## Rb₂KPuO₅ in Immm
r2SCAN results
C11: 115 GPa
C12: 21.9 GPa
C13: 25.7 GPa
C22: 57.9 GPa
C23: 26.4 GPa
C33: 96.7 GPa

## Sn(100) on Y2SiO5(001) (X2 oxyorthosilicate structure)
r2SCAN+rVV10 results
remark: this method failed a lab check: a work of adhesion's change between two substrates
work of separation W_sep: 0.65 J m-2
W_adh (upper limit 2 × metal surface energy): 0.65 J m-2
Young–Dupré contact angle: 85 deg

## Ca2CuO3 in Immm
vdW-DF-cx results
spin contribution to the Cu magnetic moment: 0.21 Bohr magnetons
lab value: ordered moment = 0.09 μB (quasi one-dimensional corner-sharing Cu-O chain structure, single crystal, for Cu, zero-field muon spin relaxation)

## double perovskite Ca₂TiSiO₆, O 1s core level, reference: IrO2, in space group 136
r2SCAN results
core-electron binding energy (CEBE) measured from the VB top: 528.58 eV
ΔBE: -1.42 eV
ΔBE (initial-state contribution): -3.13 eV
screening contribution to the core-level shift: 1.70 eV

## NaAuS2 in P4/mbm
BEEF-vdW results
formation energy: -0.49 eV atom⁻¹

## Mn₇P₄ in P-6m2
r2SCAN results
normalized volume derivative of the magnetic moment, (V/M)(dM/dV): 1.22
hydrostatic bulk modulus: 122 GPa

## ZnCl6 in P-1
r2SCAN+rVV10 results
computed Eg^dir: 2.49 eV

## Rb2LiIrO6 in Fm-3m
SevenNet-0 (machine-learned potential) results
lowest zone-centre optic mode frequency (negative when imaginary): -177.7 cm^-1

## C12H7ClFN3 in P-1
r2SCAN+rVV10 results
C24: 0.9 GPa
C25: -1.2 GPa
C26: 1.3 GPa
C34: -11.1 GPa
C35: 5.1 GPa
C36: -3.5 GPa

## MgRu₂Ga₂ in P4/mbm
r2SCAN results
density of electronic states at εF: 0.36 per eV per atom

## MgRuSi₂ in Cmcm
r2SCAN results
perceptual lightness L*: 72
a* (CIELAB colour): 1
b* value: -3
CIELAB chroma C*: 3

## NaFe₄Mo₅O₂₀ in P-1
r2SCAN+U results
net magnetization: 0.00 μB/atom

## Ce₂Re₃Si₅ in P4/mnc
r2SCAN results
formation energy: -0.62 eV atom⁻¹

## Cd₃BeS₄ in R-3m
r2SCAN results
mass per unit volume: 5.367 g/cm3
mean distance to the closest neighbouring atom: 2.606 Å
a: 3.700 Å
unit cell dimension c: 37.15 Å
mean Be-site bond distance (CN = 6): 2.466 Å

## Tl₂HgPuCl₆ in R3
HSE06 results
computed Eg^dir: 1.70 eV

## ordered In₀.₇₅Ga₀.₂₅N in P-43m
PBEsol results
computed electronic band gap: 0.00 eV

## CoPtGeAs in P3m1
r2SCAN results
net magnetization: 0.00 μB/atom

## Bi₂Cu₅B₄O₁₄ in P-1
r2SCAN results
electron effective mass for density of states calculations: 8.9 mₑ
Nc at 300 K: 6.6e+20 cm⁻³
energy difference from the first conduction band to the next with the same spin: 0.09 eV
separation between the spin-up and spin-down conduction band minima: 0.04 eV
valence-band hole effective mass: 5.8 mₑ
hole DOS effective mass: 9.1 mₑ

## SrYAgTe₂Se in Cmcm
r2SCAN+rVV10 results
C44: 21.8 GPa
C55: 23.8 GPa
C66: 34.4 GPa

## VPd₄Al in P4/mmm
r2SCAN results
volume-specific absorption cross-section σ_abs/V of a small sphere in H₂O (400–700 nm): 17 μm²/μm³
volume-specific absorption cross-section σ_abs/V of a small sphere in H₂O (700–1350 nm): 4.1 μm²/μm³

## Rb₂NaP in P6₃/mmc
r2SCAN+rVV10 results
formation energy: -0.37 eV atom⁻¹

## Pd2Se3 in Cmcm
r2SCAN+rVV10 results
mean atoms-in-molecules (AIM) charge on Pd: 0.17 e
mean atoms-in-molecules (AIM) charge on Se: -0.11 e

## PdTe₂/WSSe monolayer (S side down) contact
r2SCAN+rVV10 with HSE06 band edges results
remark: this method failed a lab check: a barrier's change between two contacts, against spectra
electron barrier height: 0.780 eV
hole barrier height: 1.15 eV

## W₂Mo, (101) slab, film thickness ~12 Å, {310}-oriented with respect to the parent cubic axes
HSE06 results
DOS near EF (about ±0.2 eV): 0.562 states/eV per atom